DFT results

With r2SCAN, we obtain for RuIr6Zn (P4/mmm) an optical reflectivity R at 450 nm of 73 %, an optical reflectivity R at 550 nm of 76 %, an optical reflectivity R at 633 nm of 76 % and an optical reflectivity R at 650 nm of 76 %.
With r2SCAN, we obtain for cubic perovskite CaCoH3 a VB1–VB2 splitting in the spin channel of the VBM of 0.00 eV.
Calculations on a hafnium dopant on a germanium site next to a vacant germanium site in alpha-quartz germanium dioxide with HSE06 (remark: the host may rearrange around Hf_Ge–v_Ge(+2); a lower state of Hf_Ge–v_Ge(+2) may be missing; v_Ge can rearrange into a lower defect) yield a complex binding energy (Fermi level at the host's own trapped hole's level, positive = bound) of 2.46 eV.
With r2SCAN, we obtain for LiNi2P2 (I4/mmm) an energy below which phonons contribute half of the electrical resistivity at 77 K of 16 meV.
Calculations on a fluorine dopant on an oxygen site in GeO5Pb3 (P2_1) (2a position (0.12, 0.69, 0.89), optimal growth conditions for forming this defect) with r²SCAN with HSE06 band edges yield a defect formation energy at the valence band maximum (q = +1) of -1.69 eV, a defect formation energy at the valence band maximum (q = 0) of 1.39 eV and a defect formation energy at the valence band maximum (q = -1) of 3.99 eV.
With TASK, we obtain for Cr2IrRu5 (I4/mmm) (remark: not the ground state; doubtful) an average DOS within approximately ±0.4 eV of the Fermi level of 1.031 states/eV per atom.
Calculations on a fluorine self-interstitial in lead fluoride sulfate (Pb2(SO4)F2) (C2/c) (growth conditions giving the lowest defect formation energy) with r²SCAN with HSE06 band edges (remark: further charges may be stable) yield a defect formation energy at the valence band maximum (q = 0) of 1.26 eV and a defect formation energy at the valence band maximum (q = -1) of 2.19 eV.
Calculations on Fe3CuSb8 (P2/m) with r2SCAN yield a 3d orbital population per Fe atom (occupied states) of 7.0, a mean energy of the filled iron 3d states measured from the Fermi level of -2.15 eV, a 3d orbital population per Cu atom (occupied states) of 9.7, a mean energy of the filled copper 3d states measured from the Fermi level of -3.77 eV, a 5s orbital population per Sb atom (occupied states) of 1.7 and a mean energy of the filled antimony 5s states measured from the Fermi level of -9.46 eV.
Calculations on the (101) surface plane of B2La3N3Ni2 (I4/mmm) (outermost layer half a plane of N, subsurface La and Ni) with r2SCAN yield an out-of-plane displacement of outer nitrogen atoms (positive away from the slab centre) of -0.48 Å.
With r2SCAN, we obtain for Sr3Pt7B2 (R-3m) (remark: metallic, and in good metals electrons carry most of the heat) a Pugh's ratio B/G of 2.21, a compressional wave velocity of 4.13 km/s, a transverse speed of sound of 2.20 km/s, a mean sound speed of 2.45 km/s, a ΘD of 282 K and a κph,min of 0.71 W/(m·K).
Calculations on C2InV4Zn (P-6m2) with r2SCAN yield a formation energy from the elements of -0.43 eV atom⁻¹.
Calculations on valence-band holes in HgMgSe2 (R3m) with HSE06 with spin–orbit coupling yield a maximum power factor per unit relaxation time (PF/τ) for Seebeck magnitudes ≥ 100 μV/K at 300 K of 5.9 ×10¹⁰ W/(m K² s).
With r2SCAN, we obtain for CaLaAl3O7 (Cmm2) a max. EO coefficient rij of 0.49 pm/V, a max. electro-optic FOM (n³r) of 2.68 pm/V and a highest n³r normalized by the relative permittivity in the field direction of 0.23 pm/V.
With r2SCAN, we obtain for Ag5BiF8 (I-4) a frequency of the strongest Raman-active phonon of 68 cm⁻¹, an integrated intensity of the strongest Raman line as a percentage of the total of 20, a Raman scattering efficiency of the most intense mode of 55 ×10⁻⁹ per cm per sr, a total Raman efficiency S_tot of 270 ×10⁻⁹ per cm per sr and an average electronic permittivity εel of 3.83.
With rVV10, we obtain for Pt3Se4Te2 (P3m1) (+0.8% uniaxial strain along [11-20]) an average DOS within approximately ±0.2 eV of the Fermi level of 0.352 states/eV per atom, a strain energy Es of 0.495 meV/atom and a uniaxial stress σ (positive in tension) of 0.835 GPa.
Calculations on PbFCl-type FNdS with SevenNet-0 (machine-learned potential) yield a V/N of 18.2 Å³/atom. Measurements on it find a volume of 17.76 Å³/atom (diffraction).
Calculations on BiSb3Te6 (R-3m) with r²SCAN with spin–orbit coupling (remark: The undoped crystal's own electrons and holes change the coefficient by 10 μV/K or more up to 10¹⁸ per cm³ at 300 K, up to 10¹⁹ at 600 K and up to 10²⁰ at 900 K, and the second set's often at heavier doping and lower temperature too. Those values hang on the gap, and on giving electrons and holes the same relaxation time. r2SCAN usually makes a gap too narrow. HSE06 gives these bands a gap of 0.14 eV) yield a 300 K conductivity-to-relaxation-time ratio (undoped) of 0.36 ×10¹⁸ per Ω m s, a 600 K conductivity-to-relaxation-time ratio (undoped) of 3.0 ×10¹⁸ per Ω m s and a 900 K conductivity-to-relaxation-time ratio (undoped) of 6.9 ×10¹⁸ per Ω m s.
With r²SCAN+rVV10, we obtain for DyPaS4 (P2/m) (remark: 4f levels left out) an energy above the convex hull of 58 meV/atom and a density of 5.43 g/cm^3.
Calculations on calcium trisulfide (CaS3) (Aea2) (cell parameters taken from SrS3) with PET-OMAD-S (machine-learned potential) yield a lowest Γ-point phonon frequency excluding acoustic modes (imaginary reported as negative) of -49.31 cm⁻¹.
Calculations on WGe2 (I4/mmm) (+1.5% uniaxial strain along [100]) with HSE06 yield a V/N of 15.1 Å³/atom.
With HSE06, we obtain for MgN2Sr2 (Ibam) a computed lowest direct bandgap of 2.03 eV and a computed E_gap with SO coupling of 2.03 eV.
With r²SCAN with spin–orbit coupling, we obtain for electrons in SrSi7P10 (P1) (remark: The undoped crystal's own electrons and holes change the coefficient by 10 μV/K or more up to 10¹⁸ per cm³ at 900 K, and the second set's often at heavier doping and lower temperature too. Those values hang on the gap, and on giving electrons and holes the same relaxation time. r2SCAN usually makes a gap too narrow. HSE06 gives these bands a gap of 1.36 eV) a (S²σ/τ)_max at T = 300 K of 9.1 ×10¹⁰ W/(m K² s), a (S²σ/τ)_max at T = 600 K of 28 ×10¹⁰ W/(m K² s) and a (S²σ/τ)_max at T = 900 K of 48 ×10¹⁰ W/(m K² s).
With r2SCAN, we obtain for TiNbZn (P4/nmm) a computed bandgap energy of 0.00 eV.
Calculations on the (210) surface of Cs2SnTe4 (Pnma) with r²SCAN+rVV10 yield a surface energy γ of 0.32 J/m².